1. Pt1 Rh2 Sc3 (space group P4/mmm): PBEsol+DMFT largest lasting moment of a d shell in the paramagnet 0.041 μB, largest instantaneous moment of a d shell 1.177 μB, mass enhancement of the quasiparticles 1.042
2. Cu1 Ga1 Rh2 (space group Fm3̄m): DFT-PBEsol (remark: without LO-TO splitting) highest zone-center phonon 238 cm⁻¹
3. Co2 Fe1 W1 (space group Fm3̄m): DFT-r2SCAN mean Bader basin volume (W) 15.1 Å³, mean Bader basin volume (Fe) 10.9 Å³, mean Bader basin volume (Co) 11.9 Å³
4. Cd1 Ga2 O6 Si1 (space group C2/c): r2SCAN shifted to the HSE06 gap onset of direct absorption at 1 per μm 4.18 eV, calculated onset above band gap 0.17 eV, onset of direct absorption at 10 per μm 5.66 eV, direct absorption at 589 nm 0.00 per μm, efficiency of an ideal solar cell 0.5 μm thick by direct absorption 0.0 %
5. Au1 Hf1 N1 Sc2 (space group P4/mmm): DFT-r2SCAN colour CIELAB (L*) 74, colour CIELAB (a*) -4, colour CIELAB (b*) -7, colour CIELAB (C*) 8
6. C40 NbSi2 (space group P6222): DFT-r2SCAN cohesive energy 5.78 eV per atom
7. As1 Ba2 N1 Zn1(100) surface (space group P2₁/m), outermost layer BaN, subsurface Ba: r2SCAN+rVV10 outer atoms move out from slab middle (Ba) -0.03 Å, outer atoms move out from slab middle (N) -0.08 Å
8. ZrPdSb (space group Pnma): DFT-PBEsol volume 19 Å³ per atom; vs lab value: volume 19.17 Å³/atom (diffraction)
9. Ag1 Cu1 Ga2 Se4 (space group I4̄2m): BEEF-vdW lowest optical phonon at the zone centre (negative if imaginary) 38.65 cm⁻¹
10. F6 Mg1 Pd1 (space group R3̄): DFT-r2SCAN distance to the next valence band 0.11 eV
11. Gd2 Mo1 O6 (space group I4̄2m): PET-OMat-S (machine-learned potential) lowest optical phonon at the zone centre (negative if imaginary) 70.24 cm⁻¹
12. antiperovskite Sc₃PbB, free carriers (electrons): r2SCAN + spin-orbit coupling (remark: The undoped crystal's own electrons and holes change the coefficient by 10 μV/K or more up to 10²¹ per cm³ at 300 K, up to 10²¹ at 600 K and up to 10²¹ at 900 K, and the second set's often at heavier doping and lower temperature too. Those values, of which some even have their sign reversed, hang on the overlap, and on giving electrons and holes the same relaxation time. r2SCAN can close a real gap. HSE06 gives these bands no gap) Seebeck coefficient at 900 K (doping 1e+18 per cm³) 36 μV/K, Seebeck coefficient at 900 K (doping 1e+19 per cm³) 36 μV/K, Seebeck coefficient at 900 K (doping 1e+20 per cm³) 32 μV/K, Seebeck coefficient at 900 K (doping 1e+21 per cm³) -19 μV/K